DFT results

1. Tl-2212 (Tl₂Ba₂CaCu₂O₈): r2SCAN+U states at the Fermi level per eV per atom of its element (Tl 6s) 0.028, states at the Fermi level per eV per atom of its element (Tl 6p) 0.008, states at the Fermi level per eV per atom of its element (Ba 5d) 0.001, states at the Fermi level per eV per atom of its element (Ca 3d) 0.003, states at the Fermi level per eV per atom of its element (Cu 3d) 0.076, states at the Fermi level per eV per atom of its element (O 2p) 0.091
2. Nb₄RuMo₃ (space group P4/mmm, #123): HISS calculated band gap 0.00 eV
3. CdSiO₃ (space group P2₁/c, #14): HSE06 calculated least direct gap 4.49 eV, calculated band gap with spin-orbit coupling 4.44 eV; vs measured: band gap = 5.1 eV (powder, 10 K, synchrotron UV-VUV luminescence excitation edge)
4. YAgSeTe (space group R3̄m, #166): HSE06 calculated smallest direct gap 2.573 eV, hole mass (harmonic mean over directions) 0.707 m_e